Calculated properties

Ti3Nb3Sb2 (space group Pmm2, #25); DFT-r2SCAN; mean atomic volume: 18.1 A^3/atom
CuGaSe2 (space group I-42m, #121); MS2; mean atomic volume: 23.6 A^3/atom; vs experiment: CuGaSe2 (I-42d): volume 21.76 Å³/atom (293 K, diffraction)
IrCo3Ni (space group Imm2, #44); PET-OMat-S (machine-learned potential); mean atomic volume: 11.6 A^3/atom
B2SbAs (space group P-4m2, #115); DFT-r2SCAN; mean atomic volume: 15.9 A^3/atom
Mg2ZnSSe2 (space group Imm2, #44); MACE-MPA-0 (machine-learned potential); mean atomic volume: 24.7 A^3/atom
Sr3CoBi2O9 (space group P-3m1); SevenNet-0 (machine-learned potential); mean atomic volume: 14.6 A^3/atom
C3H5N5 (space group P21/c), at 1 GPa; r²SCAN+D3(BJ); mean atomic volume: 8.2 A^3/atom; vs experiment: C3H5N5 (P21/c) at ambient pressure: volume 9.31 Å³/atom (295 K, diffraction)
C11H12F6 (space group P-1, #2); r²SCAN+rVV10; mean atomic volume: 8.9 A^3/atom